DFT results

Crystal  Space group  System  Theory  Remark  Result  measured
LiCuInF<sub>6</sub>  P4<sub>2</sub>nm, #102  -  r²SCAN  -  nearest neighbours (Cu–F) 1.92 Å; nearest neighbours (Li–F) 1.97 Å; nearest neighbours (In–F) 2.04 Å  -
cubic GaP (110)/cubic BaS (100) interface  -  -  r²SCAN+rVV10  -  work of separation 0.383 J/m²; shortest distance across 2.35 Å; interface dipole 1.21 eV  -
La<sub>5</sub>YAu<sub>4</sub>In<sub>2</sub>  I4mm, #107  on the lattice of La5YAu4Ag2  HSEsol  doubtful: the average over energy may be far from the value at the Fermi level itself, and can even change the other way  density of states within about 0.4 eV of the Fermi level 0.638 states/eV per atom  -
SrCa<sub>3</sub>Hf<sub>4</sub>O<sub>12</sub>  Pm, #6  hafnium on the calcium site, site 1a at 0.48 0 0.51  HSE  further charges may be stable  transition level above valence band (+2/+1) 5.58 eV; transition level below conduction band (+2/+1) 0.49 eV; transition level above valence band (+1/0) 5.69 eV; transition level below conduction band (+1/0) 0.38 eV  -
Na<sub>3</sub>Ba<sub>2</sub>SrAs<sub>2</sub>P  Amm2, #38  -  r²SCAN+rVV10  -  electrons per atom (filled shells, Ba 5p) 6.0; band centre from the valence band top (filled shells, Ba 5p) -13.20 eV; electrons per atom (filled shells, As 4s) 1.8; band centre from the valence band top (filled shells, As 4s) -9.00 eV; electrons per atom (filled shells, As 4p) 4.9; band centre from the valence band top (filled shells, As 4p) -0.99 eV  -
Cs<sub>2</sub>Sn<sub>2</sub>SeS<sub>2</sub>  C2/m, #12  119Sn nuclear gamma resonance (NGR) spectrum  r²SCAN+rVV10  -  isomer shift against CaSnO3 or SnO2 (Sn) 2.98 mm/s; quadrupole splitting (Sn) 0.63 mm/s; field gradient Vzz (Sn) -7.52 ×10²¹ V/m²; field gradient's asymmetry (Sn) 0.31  -
Heusler TiCo<sub>2</sub>Ge  -  +2% biaxial strain in the (110) plane, other dimensions held  SCAN  -  net moment 0.50 μB per atom  unstrained TiCo2Ge (Fm-3m): saturation moment per atom = 0.4975 μB (polycrystal, 2 K, SQUID-VSM saturation magnetization)
Mg2AgInS4  Cm  -  HSEsol  -  calculated band gap 1.62 eV  -